DFT results

| formula | symmetry | system | experimental value | method | remark | result |
|---|---|---|---|---|---|---|
| Fe$_{7}$O$_{10}$ | P$\bar{1}$, no. 2 | - | - | r2SCAN+U | - | density ρ 5.19 g cm⁻³; formation energy with respect to competing phases 37 meV per atom |
| VTaSi2 | P-6m2 | - | - | DFT (r2SCAN) | - | average v$_{F}$ 3.419 10⁵ m/s; direction-averaged Drude plasma frequency 3.424 eV; ω$_{p}$ (basal plane) 2.816 eV; c-axis Drude plasma frequency 4.395 eV; directionally averaged resistivity–mean free path product 17.20 10⁻¹⁶ Ω m²; in-plane ρ$_{0}$ × λ (⊥ c) 23.27 10⁻¹⁶ Ω m² |
| FeIr$_{3}$ | I4/mmm, no. 139 | - | FeIr3 (chengdeite, Pm-3m): density 19.3 g/cm³ (X-ray density) | DFT (r2SCAN) | - | density ρ 19.05 g cm⁻³; formation energy with respect to competing phases 16 meV per atom; energy of cohesion 6.61 eV per atom |
| RaCl2 | P4/nmm | - | - | rev-vdW-DF2 | - | net magnetic moment μ 0.00 Bohr magnetons per atom |
| beta-dimagnesium silicide | - | -0.75% (001) biaxial strain | unstrained Mg2Si (Fm-3m): highest zone-centre phonon 267 cm⁻¹ (at 300 K) | DFT-PBEsol | without LO-TO splitting | ω$_{max}$(Γ) 287 cm⁻¹ |
| Sc$_{4}$Ru$_{7}$Ge$_{2}$As$_{4}$ | Fmm2, no. 42 | - | - | DFT (r2SCAN) | - | E$_{form}$ -0.81 eV per atom |
| CsK$_{2}$Au$_{3}$Sb$_{2}$ | R$\bar{3}$m, no. 166 | - | - | r2SCAN+rVV10 | - | static k value 13.2 |
| cubic silicon diphosphide | - | $\mathrm{Ge_{Si}}$, 1/8 substitution | - | DFT-PBEsol | - | unit cell dimension a 5.727 Å; mean distance between the dopant and its 6 nearest neighbours 2.478 Å; relative change in volume per atom 1.439 % |
| calcium carbodiimide | R$\bar{3}$m, no. 166 | +1.6% (0001) biaxial strain | unstrained CaCN2 (R-3m): volume 14.54 Å³/atom (diffraction) | PET-OMAD-S (machine-learned potential) | - | V/N 14.6 Å^3/atom |
| TaSi2 | I4/mmm | on the lattice of ZrSi2 | - | DFT (r2SCAN) | - | lowest q = 0 optical phonon frequency ν$_{opt}$ (minus sign if imaginary) 151.5 cm⁻¹ |
| rubidium beryllium phosphate | P6$_{3}$, no. 173 | - | - | r2SCAN+rVV10 | - | net magnetic moment μ 0.00 Bohr magnetons per atom |
| Ti2InN | P63/mmc | - | density 6.54 g/cm³ (theoretical density from lattice parameters), a = 3.077, c = 14.021 Å (powder, X-ray diffraction) | DFT-PBEsol | - | density ρ 6.656 g cm⁻³; average nearest-neighbour interatomic distance 2.297 Å; unit cell dimension a 3.052 Å; lattice constant c 13.89 Å; average of the 6 shortest interatomic distances from the N site 2.078 Å |